DFT results

| Formula | Symmetry | System | Functional | Remark | Result | lab value |
|---|---|---|---|---|---|---|
| Cr<sub>3</sub>Fe<sub>4</sub> | I4/mmm, no. 139 | - | DFT-r2SCAN | - | energy above hull 164 meV/atom; cohesive energy 4.00 eV/atom; states at Fermi level 1.00 per eV per atom; unenhanced Sommerfeld coefficient 16.59 mJ/(mol K²); density 7.37 g/cm³ | - |
| zinc-blende ZnTe | - | - | r2SCAN+rVV10 | - | volume at 300 K 28.36 Å³/atom; density at 300 K 5.65 g/cm³; static bulk modulus 52 GPa; bulk modulus at 0 K 52 GPa; bulk modulus at 300 K 51 GPa; heat capacity at constant pressure at 300 K 48.4 J/(mol K) | volume = 28.22 Å³/atom (diffraction), density = 5.72 g/cm³ (cubic, 298 K), bulk modulus = 51 GPa (cubic ZnS type, mean cation polyhedral modulus, equals crystal's by symmetry), heat capacity = 11.876 cal/(mol K) (298 K) |
| YZrNi<sub>8</sub>B<sub>2</sub> | P6/mmm, no. 191 | - | r2SCAN, quasi-harmonic to first order, at constant pressure, with the electrons' part, if any | - | heat capacity at constant pressure at 300 K by r2SCAN 269 J/(mol K) | - |
| La(BF<sub>4</sub>)<sub>3</sub> | P6<sub>3</sub>/m, no. 176 | - | DFT-r2SCAN | - | isochoric heat capacity (50 K) 80 J/(mol K); isochoric heat capacity (100 K) 147 J/(mol K); isochoric heat capacity (200 K) 226 J/(mol K); isochoric heat capacity (298 K) 277 J/(mol K); isochoric heat capacity (600 K) 350 J/(mol K); isochoric heat capacity (1000 K) 379 J/(mol K) | - |
| LiTaO<sub>2</sub> | P6<sub>3</sub>/mmc, no. 194 | - | DFT-r2SCAN | - | vibrational entropy (50 K) 2.0 J/(mol K); vibrational entropy (100 K) 10.4 J/(mol K); vibrational entropy (200 K) 36.8 J/(mol K); vibrational entropy (298 K) 63.6 J/(mol K); vibrational entropy (600 K) 123.2 J/(mol K); vibrational entropy (1000 K) 171.6 J/(mol K) | - |
| HfNbSi<sub>4</sub>C<sub>6</sub> | Cm, no. 8 | - | PBEsol+DMFT | - | electronic heat capacity coefficient γ 15.17 mJ/(mol K²) | - |
| BaS<sub>8</sub> | C2, no. 5 | element: Ba | r2SCAN, harmonic, at constant volume | - | harmonic heat capacity at 298 K by r2SCAN 199.8 J/(mol K) | - |
| CaMnHf<sub>2</sub>Se<sub>6</sub> | C2/m, no. 12 | - | PET-OMat, harmonic, at constant volume, on a structure that the potential relaxed and DFT didn't | - | harmonic heat capacity at 298 K by a learned potential 241 J/(mol K) | - |
| ErAu | Pm-3m, no. 221 | - | DFT-r2SCAN | 4f levels left out | energy above hull 32 meV/atom; states at Fermi level 0.46 per eV per atom; unenhanced Sommerfeld coefficient 2.16 mJ/(mol K²); density 13.67 g/cm³; formation energy with spin-orbit coupling -0.971 eV/atom | - |
| Rh<sub>6</sub>IrCu | P4/mmm, no. 123 | - | DFT-r2SCAN | - | energy above hull 31 meV/atom; cohesive energy 5.44 eV/atom; states at Fermi level 1.27 per eV per atom; unenhanced Sommerfeld coefficient 24.00 mJ/(mol K²); density 13.36 g/cm³; formation energy with spin-orbit coupling 0.015 eV/atom | - |
| C<sub>16</sub>H<sub>6</sub>CuN<sub>8</sub> | P-1, no. 2 | - | r2SCAN+rVV10 | - | energy above hull 455 meV/atom; cohesive energy 5.46 eV/atom; states at Fermi level 0.09 per eV per atom; unenhanced Sommerfeld coefficient 6.2 mJ/(mol K²); density 1.65 g/cm³ | - |
| Y4COS2 | P2/m | - | DFT-r2SCAN | - | energy above hull 70 meV/atom; cohesive energy 6.21 eV/atom; states at Fermi level 0.31 per eV per atom; unenhanced Sommerfeld coefficient 5.92 mJ/(mol K²); density 5.13 g/cm³ | - |
| CaAu7 | Fm-3m | - | DFT-r2SCAN | - | energy above hull 107 meV/atom; cohesive energy 3.49 eV/atom; states at Fermi level 0.38 per eV per atom; unenhanced Sommerfeld coefficient 7.20 mJ/(mol K²); density 16 g/cm³; formation energy with spin-orbit coupling -0.230 eV/atom | - |
| HfTiSe<sub>2</sub>Te<sub>2</sub> | C2/m, no. 12 | - | PBEsol+DMFT | - | electronic heat capacity coefficient γ 3.966 mJ/(mol K²) | - |
| Zr<sub>6</sub>PtBi<sub>2</sub> | P-62m, no. 189 | - | DFT-r2SCAN | - | energy above hull 0.0 meV/atom; cohesive energy 5.54 eV/atom; states at Fermi level 0.63 per eV per atom; unenhanced Sommerfeld coefficient 13.41 mJ/(mol K²); density 9.40 g/cm³; formation energy with spin-orbit coupling -0.588 eV/atom | - |
| YMg11Rh | C2/m | - | DFT-r2SCAN | - | energy above hull 36 meV/atom; cohesive energy 2.31 eV/atom; states at Fermi level 0.56 per eV per atom; unenhanced Sommerfeld coefficient 17.3 mJ/(mol K²); density 2.67 g/cm³ | - |
| amorphous Ta80Ni20 | - | - | DFT-r2SCAN | a learned potential made the glass; some cells are partly ordered | vibrational entropy at 300 K 4.67 k_B per atom; zero-point energy 25.2 meV/atom | - |
| SrRuOsO<sub>6</sub> | P312, no. 149 | - | DFT-r2SCAN | - | vibrational entropy (50 K) 16.2 J/(mol K); vibrational entropy (100 K) 50.4 J/(mol K); vibrational entropy (200 K) 121.5 J/(mol K); vibrational entropy (298 K) 182.7 J/(mol K); vibrational entropy (600 K) 317.7 J/(mol K); vibrational entropy (1000 K) 426.6 J/(mol K) | - |
| LaPdHg | P-62m, no. 189 | - | DFT-r2SCAN | - | energy above hull 0.0 meV/atom; cohesive energy 3.62 eV/atom; states at Fermi level 0.70 per eV per atom; unenhanced Sommerfeld coefficient 4.92 mJ/(mol K²); density 10.38 g/cm³; formation energy with spin-orbit coupling -0.819 eV/atom | - |
| C54 TiGe<sub>2</sub> | Fddd, no. 70 | (001) biaxial strain, ε = +0.5% | PBEsol+DMFT | - | electronic heat capacity coefficient γ 2.817 mJ/(mol K²) | - |
| RuAgPtNiAl<sub>4</sub> | Pmmm, no. 47 | - | PBEsol+DMFT | - | electronic heat capacity coefficient γ 5.248 mJ/(mol K²) | - |
| Mn<sub>8</sub>O<sub>13</sub>F<sub>3</sub> | P1, no. 1 | - | r2SCAN+U | - | energy above hull 63 meV/atom; states at Fermi level 0.10 per eV per atom; unenhanced Sommerfeld coefficient 5.5 mJ/(mol K²); density 4.98 g/cm³ | - |
| ZrTiGe | I4/mmm | - | PBEsol+DMFT | - | electronic heat capacity coefficient γ 9.387 mJ/(mol K²) | - |
| La<sub>6</sub>CoGa<sub>3</sub> | P2<sub>1</sub>/c, no. 14 | - | DFT-r2SCAN | - | energy above hull 100 meV/atom; cohesive energy 4.04 eV/atom; states at Fermi level 0.97 per eV per atom; unenhanced Sommerfeld coefficient 23.0 mJ/(mol K²); density 6.55 g/cm³ | - |